Computed values

With r2SCAN, we obtain for Ho2Co7B3 (space group P6/mmm) a net moment without 4f moments of 5.66 μB per formula unit and a magnetisation without 4f moments of 0.48 T.
With r2SCAN, we obtain for a Hf–Hf defect pair (Hf_Si–Hf_Si) in β-silicon nitride (space group P6₃/m) (remark: some electrons of Hf_Si–Hf_Si(-3) may be the host's own; some electrons of Hf_Si(-2) may be the host's own) a binding energy (positive if they attract) (Hf_Si(-2) + Hf_Si(-1) → Hf_Si–Hf_Si(-3)) of -0.07 eV.
Calculations on Ba₂PdO₃ (space group Immm) with r²SCAN+rVV10 yield a density of 6.88 g/cm³, an energy above competing phases of -67 meV/atom and a cohesive energy of 5.16 eV/atom.
With PET-OMAD-S (machine-learned potential), we obtain for Ba5Ga5Si (space group P-6m2) a formation energy of -0.43 eV per atom.
Calculations on Ba₃Ti₂O₇ (space group Imm2) (biaxially strained by -1% in the (010) plane) with r2SCAN yield a longest distance from Ba to its first shell of neighbours of 2.866 Å and a strain normal to the (010) plane of 0.771 %.
With r²SCAN+rVV10, we obtain for YIn₂GaS₆ (space group C2/c) an electron density of states mass of 0.80 m_e, an effective density of conduction states at 300 K of 1.8e+19 per cm³, a distance to the next conduction band of 0.26 eV, a hole mass of 1.0 m_e, a hole density of states mass of 1.2 m_e and an effective density of valence states at 300 K of 3.4e+19 per cm³.
With r2SCAN, we obtain for GaCr₄Se₈ (space group F-43m) (remark: without LO-TO splitting) a highest zone-center phonon frequency of 283 cm⁻¹.
Calculations on La on Y's site in La2YRhO6 (space group P21/c) (in the growth that favours it most) with r²SCAN with HSE06 band edges yield a formation energy with Fermi level at valence band top (charge 0) of 0.97 eV.
With r²SCAN+rVV10 with HSE06 band edges, we obtain for tetragonal AgAlSe₂(110) with a tetragonal AgInS₂(110) overlayer, coincidence cell 3 (remark: this method missed its lab check) a valence offset (film less substrate) of -0.15 eV and a conduction offset (film less substrate) of -1.01 eV.
Calculations on VCrPd₆ (space group P4/mmm) with SOGGA yield a density of states within about 0.4 eV of the Fermi level of 1.028 states/eV per atom, a spin polarisation near the Fermi level of 54.46 % and a largest spin moment on one atom of 3.051 μB.
With r2SCAN, we obtain for Co6Al (space group R-3) (at 1.5 GPa) a change in volume of -0.816 %.
With r2SCAN, we obtain for Co₃PdSb₈ (space group P2/m) a states at the Fermi level of 0.26 per eV per atom.
With r2SCAN, we obtain for a (0001)-oriented ZnB₉N surface (space group R-3m) (terminated by Zn over 3 B, from the bulk band edges) a surface electron affinity of 4.27 eV.
With r²SCAN+SOC, we obtain for RbTlS (space group P3m1) a valence spin splitting of 27 meV, a conduction spin splitting of 14 meV and a conduction spin splitting coefficient α of 0.46 eV Å.
With PET-OMat-S (machine-learned potential), we obtain for Ge₁₃C (space group I-4m2) a lowest optical phonon at the zone centre (negative if imaginary) of 47.68 cm⁻¹.
With r²SCAN+rVV10 and r²SCAN, we obtain for RbAl(NH₂)₄ (space group P4/n) an electron Frohlich coupling of 3.00, an electron polaron binding of 118 meV, an electron polaron mass of 0.79 m_e and a mean longitudinal polar phonon of 38 meV.
Calculations on Ca₃Ni₇Zn₂ (space group R-3m) with r2SCAN yield an electron phonon coupling lambda of 0.23, a three lowest branches share of lambda of 12 %, a superconducting temperature of 0.00 K, a superconducting temperature anisotropic of 0.00 K, a Sommerfeld coefficient with phonon enhancement of 26 mJ/(K² mol of formula units) and a states of both spins at Fermi level of 0.74 per eV per atom.
Calculations on NaAuTe (space group P6₃/mmc) with r²SCAN+SOC (remark: The undoped crystal's own electrons and holes change the coefficient by 10 μV/K or more up to 10²⁰ per cm³ at 300 K, up to 10²⁰ at 600 K and up to 10²⁰ at 900 K, and the second set's often at heavier doping and lower temperature too. Those values, of which some even have their sign reversed, hang on the overlap, and on giving electrons and holes the same relaxation time. r2SCAN can close a real gap) yield a undoped Seebeck coefficient (300 K) of -16 μV/K, a undoped Seebeck coefficient (600 K) of -41 μV/K and a undoped Seebeck coefficient (900 K) of -44 μV/K.
Calculations on CaLaZr₂O₆ (space group R32) with r2SCAN yield a density of states within about 0.2 eV of the Fermi level of 0.440 states/eV per atom.
With vdW-DF-cx, we obtain for P substituting for Se (site 2 of 2) in Sn4PtS8Se2 (space group Cm) (1 in 4) a net spin moment of the cell of 0.998 μB and a largest spin moment on one atom of 0.218 μB.
With PBEsol, we obtain for Pb₂HgS₂Cl₂ (space group C2/m) a mean electron effective mass of 0.51 electron masses.
With PBEsol, we obtain for ordered Hg₀.₂₅Zn₀.₇₅S₀.₅Te₀.₅ (space group R3m) a volume of 24.8 Å³ per atom.
With r2SCAN, we obtain for BaNi2Si2 (space group Cmcm) (remark: metallic, and in good metals electrons carry most of the heat) an electronic thermal conductivity by Wiedemann Franz at 300 K of 28 W/(m K), a bulk over shear modulus of 1.73, a longitudinal sound speed of 4.84 km/s, a transverse sound speed of 2.77 km/s, a mean sound speed of 3.08 km/s, a Debye temperature of 339 K and a minimum lattice thermal conductivity of 0.79 W/(m K).
With r²SCAN with HSE06's shift, we obtain for a-Sb-S-Se-Ge (28 at.% S, 9 at.% Se and 5 at.% Ge, balance Sb) (remark: a learned potential made the glass; this method failed a lab check: Tauc gap, between like materials) a calculated Tauc gap of 0.434 eV.
With r2SCAN, we obtain for ordered CsPbI₂Cl₀.₅Br₀.₅ (space group Amm2) a mean electron effective mass of 0.21 electron masses.
With r²SCAN+rVV10, we obtain for C₁₄H₈O₂ (space group P2₁/c) a mean electron effective mass of 7.20 electron masses.
With r2SCAN, we obtain for HfRh₂Zn (space group Pmmm) a volume of 15.2 Å³ per atom.
Calculations on a (001) film of ZrAgAl (thickness t ≈ 11 Å (ordered-cell indices), Hg substitution at the outermost Ag sites) with PBEsol yield a mean distance to the nearest neighbour of 2.712 Å, a height between the outermost atoms of 9.055 Å and a distance from a replaced site to the nearest atom of the rest of the film of 2.757 Å.
With r²SCAN shifted to the HSE06 gap, we obtain for KCaHF₂ (space group P4/mmm) a refractive index at long wavelengths of 1.49, an electronic permittivity of 2.22, a refractive index at 589 nm of 1.50, a birefringence at long wavelengths of 0.007, a birefringence at 589 nm of 0.007 and a Abbe number of 44.
Calculations on Cs₂YF₅ (space group P4/mmm) with HSE06 yield a calculated band gap of 8.19 eV.
With r2SCAN, we obtain for ordered Hf₀.₅Ti₀.₅O₂ (space group P-1) a highest mode slope of 3.5 cm-1/GPa, a highest mode Gruneisen parameter of 0.70 and a bulk modulus of 161 GPa. When Hf0.5Ti0.5O2 (columbite-type (alpha-PbO2), disordered cations, Pbcn) is measured, the bulk modulus is 147 GPa (ceramic, 300 K, high-pressure x-ray diffraction).
Calculations on 2H-SiC (space group P63mc) (-4.5% uniaxial strain along [0001]) with r2SCAN yield an energy relative to the unstrained cell of 39.21 meV/atom and a uniaxial stress, positive in tension of -27.22 GPa.